DFT results

Within r²SCAN, CuGa4Rh in I41/amd, #141 is found to have a wavelength (dip in reflectance) of 420 nm and a reflectance (dip in reflectance) of 53 %.
Ba2IP7 in P21/m, #11 was studied in r2SCAN+rVV10, where its energy above hull equals 0.0 meV/atom, its cohesive energy equals 3.95 eV/atom, its density equals 3.87 g/cm³ and its formation energy with spin-orbit coupling equals -0.877 eV/atom.
As measured, N2 (Pa-3) has an optical gap of 8.5 eV (film, 6 K, VUV absorption). N in P42/mnm was studied in r2SCAN+D3(BJ), where its calculated smallest direct gap equals 7.413 eV.
Nb replacing Mo in a sheet of MoTe2 (site fraction 1/12) was studied in r2SCAN+D3(BJ)-ATM, where its work function equals 5.12 eV.
Within HISS+SOC, MgGeP2 in I-42d (-2% biaxial strain in the (100) plane) is found to have a volume of 21.3 Å³/atom.
Y2ScZn6 in P6/mmm was studied in r²SCAN, where its states at the Fermi level per eV per atom of its element (Y 4d) equals 0.99, its states at the Fermi level per eV per atom of its element (Sc 3d) equals 1.34 and its states at the Fermi level per eV per atom of its element (Zn 3d) equals 0.013.
La4O2P3Sr2 in I4/mmm, #139 was studied in r2SCAN+rVV10, where its mean Bader charge (Sr) equals 1.46 e, its mean Bader charge (La) equals 1.48 e, its mean Bader charge (P) equals -1.99 e and its mean Bader charge (O) equals -1.44 e.
CeCl6CuNa in C2/c, #15 was studied in HSE, where its calculated least direct gap equals 1.27 eV.